Calculated properties

* AgBaAs in P63/mmc, C(As) center: HSE06 (0/-) thermodynamic transition level above the valence band edge 0.00 eV, (0/-) thermodynamic transition level below the conduction band edge 0.69 eV
* HfAgRbTe3 in P21/m: r2SCAN+rVV10 volume per atom 31.8 A^3/atom [expt.: volume = 31.51 Å³/atom (diffraction)]
* TcHg10PbTe4S8 in P1: r2SCAN+rVV10 density ρ 7.52 g/cm³, energy relative to competing phases 160 meV/atom, atomisation energy per atom 2.30 eV per atom, total density of states (TDOS) at E_F 0.20 per eV per atom
* Sr4AsNTe in Cmcm: r2SCAN+rVV10 average Bader volume of Sr 20.4 Å³, average Bader volume of As 52.2 Å³, average Bader volume of N 19.5 Å³, average Bader volume of Te 53.0 Å³
* monoclinic BiBa2SbO6: r2SCAN shifted to the HSE06 gap n (E ∥ b, λ = 589 nm) 2.22, 589 nm refractive index along an indicatrix axis inclined at 21° to a 2.23, principal refractive index at 589 nm (axis inclined 14° to c) 2.25
* brookite TiO2, +1.5% uniaxial strain along [100]: r2SCAN maximum distance from O to its first-shell neighbors 2.045 Å, mean ε_trans -0.504 %
* ScHf3Ge4 in Pm: r2SCAN Sc-3d N(E_F) per eV per Sc atom 0.63, Hf-5d N(E_F) per eV per Hf atom 0.67, Ge-4s N(E_F) per eV per Ge atom 0.019, Ge-4p N(E_F) per eV per Ge atom 0.14
* Rb2InGaTe4 in I-42m: r2SCAN+rVV10 enthalpy of formation -0.87 eV per atom
* Co2Tl3Cl8 in C2/m: r2SCAN+U+rVV10 density of states at the Fermi level 0.37 per eV per atom
* Y4PtSe3 in I4/mmm: r2SCAN product of resistivity and electron mean free path along the least favourable axis 33.9 ×10⁻¹⁶ Ω m², degree of spin polarization of the current 17 %
* Pd2P2O7 in C2/c: r2SCAN r.m.s. amplitude of vibration of oxygen parallel to the a axis at 298 K 0.086 Å, b-axis RMS displacement of O at 298 K 0.109 Å, O c-axis RMS displacement at 298 K 0.101 Å
* C18H28CoF6O6 in P-1: r2SCAN+rVV10 convex hull distance ΔE_hull 201 meV/atom, atomisation energy per atom 4.48 eV per atom, density ρ 1.63 g/cm³
* SrGa12O19 in P63/mmc: r2SCAN principal component of the electric field gradient at the strontium site -2.88 ×10²¹ V/m², η_Q(Sr) 0.00, Sr quadrupolar coupling magnitude 21.2 MHz, highest Sr NQR frequency 3.54 MHz
* Ag4Au3 in Immm, +3.6% uniaxial strain along [010]: r2SCAN frequency of the lowest Γ-point optical mode (negative values denote imaginary frequencies) 28.27 1/cm
* C26H24Br2CoN4O8 in P-1: r2SCAN+rVV10 electron density-of-states effective mass 6.2 m_0, effective density of states at the conduction band edge at 300 K 3.9e+20 cm^-3, energy offset of the next same-spin conduction band 0.00 eV, energy of the opposite-spin conduction band minimum above the CBM 0.01 eV, m_h* (DOS) 12 m_0, N_v at 300 K 1e+21 cm^-3
* CdIn2GeN4 in I-42m, at 300 K: r2SCAN ω at 50% κ_ph accumulation (100 nm grains) 86 1/cm, ω at 90% κ_ph accumulation (100 nm grains) 168 1/cm
* wurtzite GaN in P63mc, As on N's site next to Zn on Ga's site: r2SCAN (remark: As_N–Zn_Ga can rearrange into a lower defect) E(d = 3.23 Å) − E(nearest pair) for q = -1 (lowest found) -0.01 eV, E(d = 3.73 Å) − E(nearest pair) for q = -1 (lowest found) 0.09 eV, E(d = 3.74 Å) − E(nearest pair) for q = -1 (lowest found) 0.09 eV, E(d = 4.54 Å) − E(nearest pair) for q = -1 (lowest found) 0.12 eV
* Al9Co2Y in P6/mmm: r2SCAN R at λ = 450 nm 55 %, R at λ = 550 nm 61 %, R at λ = 633 nm 61 %, R at λ = 650 nm 62 %
* Rh, neutral V(Rh) center, Rh-rich: r2SCAN unrelaxed defect formation energy 1.90 eV, variation of the total magnetic moment 0.0 μ_B
* CuPt2Co in P4/mmm: r2SCAN a 2.721 Å, c lattice constant 7.251 Å, density ρ 15.86 g/cm³, mean nearest-neighbour distance 2.636 Å
* ZrAu6In in C2/m: r2SCAN modulus of rigidity 28.6 GPa, Young modulus 80.3 GPa, Poisson ratio (ν) 0.40, density ρ 15.7 g/cm³, bulk modulus B 138 GPa, universal anisotropic index 0.97
* PtBa3O4 in I4/mmm: r2SCAN calculated V(∂E_g^dir/∂V) -1.00 eV, bulk modulus B 83.4 GPa
* GaBaF6 in R-3m: r2SCAN (remark: metallic, and in good metals electrons carry most of the heat) ratio of bulk modulus to shear modulus 4.74, longitudinal sound velocity 4.06 km/s, transverse acoustic velocity 1.65 km/s, average elastic wave velocity v_m 1.87 km/s, T_D 230 K, amorphous limit of the lattice thermal conductivity 0.70 W/m-K
* CaIn2PbCl6 in R3: AM05 volume per atom 32.1 A^3/atom
* AlCu2Mo in P2/m: LDA calculated VBM–CBM gap 0.00 eV
* C16H20Cl2FeMnN6O2 in P-1: r2SCAN+rVV10 ratio of bulk modulus to shear modulus 1.85, longitudinal sound velocity 3.83 km/s, transverse acoustic velocity 2.14 km/s, average elastic wave velocity v_m 2.39 km/s, T_D 334 K, amorphous limit of the lattice thermal conductivity 1.0 W/m-K
* CaCu3Ga2Ru2O12 in C2/m: r2SCAN electron density-of-states effective mass 0.96 m_0, effective density of states at the conduction band edge at 300 K 2.4e+19 cm^-3, energy offset of the next same-spin conduction band 0.25 eV, energy of the opposite-spin conduction band minimum above the CBM 0.57 eV, effective hole mass 0.52 m_0, m_h* (DOS) 1.2 m_0
* Fe4NiMgO8 in C2/m: r2SCAN+U and HSE06 maximum polar-mode LO frequency ω_LO 720 1/cm
* CrRu4Ga3 in I4/mmm: r2SCAN average Bader volume of Cr 9.6 Å³, average Bader volume of Ru 16.3 Å³, average Bader volume of Ga 10.9 Å³
* Ga12BaO19 in P63mc, at 600 K: r2SCAN κ_L along a 2.2 W/m-K, κ_L along b 2.2 W/m-K, lattice part of the thermal conductivity along c 1.9 W/m-K
* Pt3MgB in R-3m: r2SCAN R at λ = 450 nm 56 %, R at λ = 550 nm 54 %, R at λ = 633 nm 56 %, R at λ = 650 nm 57 %
* Ba10Bi7Sb3O30 in P-1, 121Sb Mössbauer spectrum: r2SCAN average isomer shift relative to InSb 7.37 mm/s